Task: estimate the r²SCAN+SOC result for trigonal Mg2Y3Sn (P-3m1).
Answer: atomic volume 27 Å^3/atom

Task: estimate the r²SCAN+rVV10 result for triclinic CoTa2Se6 (P-1).
Answer: atomic volume 22 Å^3/atom

Q: What does PET-MAD-S 1.6+D3(BJ) (machine-learned potential) give for orthorhombic Na2LiTlI4 (Cmmm)?
A: The atomic volume is 33 Å^3/atom.

In experiments on ZnPo (F-43m), the volume is 31.39 Å³/atom (diffraction).
Task: estimate the DFT-PBEsol result for wurtzite ZnPo.
Answer: atomic volume 31 Å^3/atom

Task: estimate the r²SCAN+rVV10 result for triclinic Cs8CrO5(N3)3F (P1).
Answer: atomic volume 23 Å^3/atom

Q: What does DFT-r2SCAN give for LaPd5Ag2 (I4/mmm)?
A: The atomic volume is 17 Å^3/atom.

Task: estimate the DFT-PBEsol result for rhombohedral ScAuF6 (R-3) (remark: doubtful).
Answer: atomic volume 15 Å^3/atom

Task: estimate the DFT-r2SCAN result for orthorhombic La2Ag5Al5 (Pmmm).
Answer: atomic volume 20 Å^3/atom

Q: What does DFT-r2SCAN give for Pt2InGe2 (C2/m)?
A: The atomic volume is 19 Å^3/atom.

Task: estimate the DFT-r2SCAN result for TiRuAl (Amm2) (-3% uniaxial strain along [001]).
Answer: atomic volume 15 Å^3/atom

Q: What does DFT-r2SCAN give for Pd8GeBi2 (C2/m)?
A: The atomic volume is 17 Å^3/atom.

Task: estimate the DFT-r2SCAN result for TiRhSi (Pnma).
Answer: atomic volume 14 Å^3/atom

Q: What does r²SCAN+rVV10 give for type-I clathrate Ge15P8Te4?
A: The atomic volume is 20 Å^3/atom.

Task: estimate the DFT-r2SCAN result for orthorhombic FePd5Pt6 (Immm).
Answer: atomic volume 15 Å^3/atom

Q: What does r²SCAN+rVV10 give for orthorhombic Sc3NiCu2 (Cmmm)?
A: The atomic volume is 16 Å^3/atom.

Experimentally, unstrained Ca3SiO (Pnma) has a volume of 20.98 Å³/atom (diffraction).
Task: estimate the DFT-HSE06 result for orthorhombic antiperovskite Ca3SiO (Pnma) (-1.5% uniaxial strain along [100]).
Answer: atomic volume 21 Å^3/atom

Task: estimate the DFT-r2SCAN result for cubic La3CoSn (Pm-3m).
Answer: atomic volume 30 Å^3/atom

Q: What does r²SCAN+rVV10 give for Na2PaTe3 (C2/m)?
A: The atomic volume is 32 Å^3/atom.

Task: estimate the r²SCAN+rVV10 result for monoclinic C26H26F2O2Ti (C2).
Answer: atomic volume 9 Å^3/atom

Task: estimate the DFT-r2SCAN result for Heusler Pd2ZrAl (Fm-3m).
Answer: atomic volume 17 Å^3/atom

Q: What does r²SCAN+rVV10 give for tetragonal Pb3Cd2S5 (I4/mmm) (+0.75% biaxial strain in the (100) plane)?
A: The atomic volume is 24 Å^3/atom.

Q: What does rVV10 give for Hf2TiSe4S2 (C2/m)?
A: The atomic volume is 24 Å^3/atom.

Task: estimate the DFT-r2SCAN result for hexagonal MgFe6As4 (P-6m2).
Answer: atomic volume 14 Å^3/atom

Q: What does DFT-PBEsol give for rhombohedral Y6BiO12 (R-3) (-3% biaxial strain in the (11-20) plane)?
A: The atomic volume is 13 Å^3/atom.